Computed values

According to r2SCAN, the (011) surface of orthorhombic O₁₁Sr₄Ti₄ in Amm2 (outermost layer half a layer of O, subsurface Sr₂Ti₂O₂ and, on the other side, outermost layer half a layer of O, subsurface O and Sr₂Ti₂O₂) has a mean E_surf of 1.16 J/m2 and an average isotropic surface stress (positive = tensile) of 0.2 N/m.
At the r2SCAN level, Hf4PdN2 in Cmcm shows a Fermi-level DOS projected onto Hf 5d orbitals (per eV per Hf atom) of 0.60, a Fermi-level DOS projected onto Pd 4d orbitals (per eV per Pd atom) of 0.32 and a Fermi-level DOS projected onto N 2p orbitals (per eV per N atom) of 0.093.
According to HSE06, rhombohedral GeSi₆Sn₃ in R3m has a V/N of 24 Å³ per atom.
At the r2SCAN shifted to the HSE06 gap level, hexagonal Mg₆MnN₅ in P6₃/mcm shows a n⊥c (λ = 589 nm) of 2.37 and a refractive index nc at 589 nm of 2.38.
At the DD-r2SCANH level, ZnV2O6 in C2 (-1% uniaxial strain along [100]) shows a calculated smallest direct gap of 4.782 eV. In experiments on unstrained ZnV2O6 (C2/m), the smallest direct gap is 2.6 eV (powder, diffuse reflectance).
At the r2SCAN level, Sc6MoBi2 in P-62m shows a mean Bader basin volume V_Bader of Sc of 14.0 Å3, a mean Bader basin volume V_Bader of Mo of 45.6 Å3 and a mean Bader basin volume V_Bader of Bi of 41.8 Å3.
According to PBEsol, orthorhombic PdSi (-3% (001) biaxial strain, out-of-plane dimension fixed) has a lowest Γ-point phonon frequency excluding acoustic modes (imaginary reported as negative) of 111.5 1/cm.
According to r2SCAN, orthorhombic Au₂CaIn₃ in Pmc2₁ has a formation energy from the elements of -0.5 eV/atom.